Calculated properties

r2SCAN gives BaLaMn2O6 in Fm-3m, No. 225 a density ρ of 6.75 g/cc, a decomposition energy ΔEd (compound minus competing phases) of 42 meV atom⁻¹, a cohesive energy of the solid of 5.73 eV atom⁻¹ and a density of states at the Fermi level of 0.10 per eV per atom.
r2SCAN+rVV10 gives Na2(OH)2·3H2O in Cm, No. 8 a density ρ of 1.78 g/cc and a cohesive energy of the solid of 3.57 eV atom⁻¹.
r2SCAN+rVV10 predicts that Cd2SnSe4 in P-42m has a density ρ of 5.44 g/cc, a decomposition energy ΔEd (compound minus competing phases) of 27 meV atom⁻¹ and a cohesive energy of the solid of 3.00 eV atom⁻¹.
r2SCAN predicts that GaAlN2 in P3m1 has a density ρ of 4.75 g/cc, a decomposition energy ΔEd (compound minus competing phases) of 8 meV atom⁻¹ and a cohesive energy of the solid of 5.14 eV atom⁻¹.
r2SCAN predicts that NbNi2 in Immm, No. 71 has a density ρ of 9.08 g/cc, a cohesive energy of the solid of 5.46 eV atom⁻¹ and a density of states at the Fermi level of 0.69 per eV per atom.
vdW-DF-cx gives TiSb2S5 in P2 a density ρ of 3.53 g/cc and a decomposition energy ΔEd (compound minus competing phases) of 220 meV atom⁻¹.
r2SCAN gives LiCd4As3 in Cm, No. 8 a density ρ of 5.90 g/cc, a cohesive energy of the solid of 2.11 eV atom⁻¹ and a density of states at the Fermi level of 0.004 per eV per atom.
r2SCAN gives SrBr2O4 in Fddd, No. 70 a density ρ of 4.43 g/cc, a decomposition energy ΔEd (compound minus competing phases) of 228 meV atom⁻¹ and a cohesive energy of the solid of 3.08 eV atom⁻¹.
r2SCAN predicts that BiCuS2 in P-3m1, No. 164 has a density ρ of 6.28 g/cc, a decomposition energy ΔEd (compound minus competing phases) of 56 meV atom⁻¹ and a cohesive energy of the solid of 3.33 eV atom⁻¹. When BiCuS2 (emplectite, Pnma) is measured, the density is 6.38 g/cm³.
r2SCAN gives LuCo4B4 in P42/nmc, No. 137 a density ρ of 8.89 g/cc.
PBE predicts that ScAsTe in P4/nmm has a density ρ of 6.11 g/cc, a decomposition energy ΔEd (compound minus competing phases) of 18 meV atom⁻¹, a cohesive energy of the solid of 4.14 eV atom⁻¹ and a density of states at the Fermi level of 0.34 per eV per atom.
PBEsol predicts that RhCuAl2 in P4/mmm has a density ρ of 7.013 g/cc, an average distance from each atom to its closest neighbor of 2.567 Å, a cell length a of 2.962 Å, a lattice parameter c of 5.947 Å and an avg. NN distance at the Rh site (8 neighbors) of 2.571 Å.
r2SCAN predicts that Sr2NbO4 in I4/mmm, No. 139 has a density ρ of 5.39 g/cc, a cohesive energy of the solid of 6.10 eV atom⁻¹ and a density of states at the Fermi level of 0.22 per eV per atom.
PBE predicts that Ba2Ti3Mo2O9 in P4/mmm, No. 123 (no spin) has a density ρ of 6.25 g/cc, a cohesive energy of the solid of 6.40 eV atom⁻¹ and a density of states at the Fermi level of 0.30 per eV per atom.
r2SCAN gives β-beryllium oxide a density ρ of 2.92 g/cc and a cohesive energy of the solid of 6.28 eV atom⁻¹. Experimentally, it has a density of 2.69 g/cm³ (rutile, high-temperature form, above about 2050 C). Experimentally, BeO (P63mc) has a cohesive energy of 6.07 eV per atom.
r2SCAN+rVV10 gives KNa2AuO2 in Pnnm, No. 58 a density ρ of 4.98 g/cc, a decomposition energy ΔEd (compound minus competing phases) of -15 meV atom⁻¹ and a cohesive energy of the solid of 3.33 eV atom⁻¹.
HSE06 gives KAuTe in P63/mmc, No. 194 a density ρ of 6.30 g/cc.
r2SCAN predicts that Mn2CrSe3 in P63/mcm has a density ρ of 5.67 g/cc, a decomposition energy ΔEd (compound minus competing phases) of 57 meV atom⁻¹ and a cohesive energy of the solid of 3.74 eV atom⁻¹.
r2SCAN+rVV10 predicts that chalcopyrite silver indium selenide in I-42d, No. 122 has a density ρ of 5.72 g/cc, a decomposition energy ΔEd (compound minus competing phases) of -18 meV atom⁻¹ and a cohesive energy of the solid of 3.30 eV atom⁻¹. As measured, it has a density of 5.81 g/cm³ (chalcopyrite, X-ray) and a cohesive energy of 3.122 eV per atom (heat of atomization).
r2SCAN+U predicts that CoCr2O8 in P-1, No. 2 has a density ρ of 3.32 g/cc and a decomposition energy ΔEd (compound minus competing phases) of 143 meV atom⁻¹.
r2SCAN predicts that Rb3Bi3O8 in P-3m1, No. 164 has a density ρ of 6.08 g/cc, a decomposition energy ΔEd (compound minus competing phases) of 117 meV atom⁻¹ and a cohesive energy of the solid of 3.48 eV atom⁻¹.
r2SCAN+U predicts that MnTaO3F3 in R3, No. 146 has a density ρ of 5.69 g/cc and a decomposition energy ΔEd (compound minus competing phases) of 73 meV atom⁻¹.
r2SCAN+U+rVV10 gives GaMoO3 in C2/m, No. 12 a density ρ of 5.96 g/cc and a decomposition energy ΔEd (compound minus competing phases) of 1 meV atom⁻¹.
r2SCAN predicts that NaZnP in P63/mmc, No. 194 has a density ρ of 3.32 g/cc, a decomposition energy ΔEd (compound minus competing phases) of -104 meV atom⁻¹ and a cohesive energy of the solid of 2.53 eV atom⁻¹.
r2SCAN predicts that cubic cesium titanium iodide has a density ρ of 4.53 g/cc, a decomposition energy ΔEd (compound minus competing phases) of -44 meV atom⁻¹ and a cohesive energy of the solid of 2.83 eV atom⁻¹.
r2SCAN gives Sr3Co(CN)3 in P63/m a density ρ of 3.78 g/cc, a decomposition energy ΔEd (compound minus competing phases) of -104 meV atom⁻¹ and a cohesive energy of the solid of 5.47 eV atom⁻¹.
r2SCAN gives Cs2NaSbCl6 double perovskite a density ρ of 3.326 g/cc, an average distance from each atom to its closest neighbor of 2.885 Å, a cell length a of 10.76 Å and an avg. NN distance at the Na site (6 neighbors) of 2.734 Å. Measurements on it find a = 10.778 Å (X-ray powder diffraction).
r2SCAN+rVV10 gives Na2ZrGeSe4 in C2/c, No. 15 a density ρ of 4.70 g/cc, a decomposition energy ΔEd (compound minus competing phases) of 13 meV atom⁻¹ and a cohesive energy of the solid of 4.10 eV atom⁻¹.
r2SCAN+D4 predicts that ordered Ga0.25Al0.75Sb in P-43m, No. 215 has a density ρ of 4.56 g/cc and a decomposition energy ΔEd (compound minus competing phases) of 3 meV atom⁻¹.
r2SCAN predicts that WReGa in P4/nmm, No. 129 has a density ρ of 16.34 g/cc, a decomposition energy ΔEd (compound minus competing phases) of -9 meV atom⁻¹, a cohesive energy of the solid of 6.19 eV atom⁻¹ and a density of states at the Fermi level of 0.15 per eV per atom.
r2SCAN gives Cu7O8 in Immm, No. 71 a density ρ of 5.21 g/cc, a cohesive energy of the solid of 3.99 eV atom⁻¹ and a density of states at the Fermi level of 0.301 per eV per atom.
PBEsol gives Ho2NiAuSb2 in P-4m2, No. 115 a density ρ of 10.27 g/cc and a density of states at the Fermi level of 0.48 per eV per atom.